First-principles data

SrPtH3 (space group I4/mcm)
functional: a learned potential, harmonic, on a structure that the potential relaxed and DFT didn't
lowest zone-center optical phonon frequency (MLIP, imaginary shown as negative): -365 cm^-1
ω_max(Γ) (MLIP, no LO-TO splitting): 1522 cm^-1
lowest phonon frequency at cell-doubling wavevectors from a machine-learning potential (negative if imaginary): -113 cm^-1
imaginary soft-mode frequency from an ML potential (most negative value, 0 if none): -365 cm^-1
highest phonon frequency from a machine-learned interatomic potential: 1553 cm^-1

α-cristobalite GeO2 (space group P41212)
functional: HSE06@PBE
computed band gap Eg: 5.30 eV
experiment: GeO2 (rutile, P42/mnm): band gap 4.68 eV (10 K, optical absorption)

Ag2PdBr6 (space group C2)
functional: DFT (r2SCAN)
density ρ: 5.28 g cm⁻³
cohesive energy: 2.36 eV atom⁻¹

alpha-quartz silica, biaxially strained by +2% in the (0001) plane
functional: DFT-PBEsol
cell length a: 5.058 Å
lattice parameter c: 5.439 Å
density ρ: 2.484 g cm⁻³
mean nearest-neighbour distance: 1.622 Å
smallest first-neighbour distance of silicon: 1.622 Å
maximum first-shell bond length around silicon: 1.624 Å
experiment: unstrained SiO2 (low quartz (α-quartz), P3121): a = 4.913 Å; unstrained SiO2 (α-quartz (low quartz), P3121): density 2.65 g/cm³

beta-lithium nitride, uniaxially strained by +3% along [1-100], zero transverse strain
functional: HSE06@PBE
computed smallest direct gap: 3.297 eV

B2 AuZn (space group Pm-3m), -0.8% biaxial strain in the (001) plane
functional: DFT-PBEsol
density ρ: 14.25 g cm⁻³
mean nearest-neighbour distance: 2.708 Å
smallest first-neighbour distance of zinc: 2.708 Å
maximum first-shell bond length around zinc: 2.708 Å
strain along the (001) plane normal: 1.491 %

ReSi2CN3 (space group R3m)
functional: hybrid DFT (HSE06)
computed band gap Eg: 2.15 eV

lanthanum scandate (LaScO3) (space group P-6m2)
functional: DFT-PBEsol
density ρ: 4.210 g cm⁻³
mean nearest-neighbour distance: 2.208 Å
cell length a: 5.940 Å
lattice parameter c: 2.993 Å
⟨d⟩ from the Sc site to its 6 NNs: 2.162 Å
experiment: LaScO3 (perovskite, Pnma): density 5.786 g/cm³ (from unit-cell volume)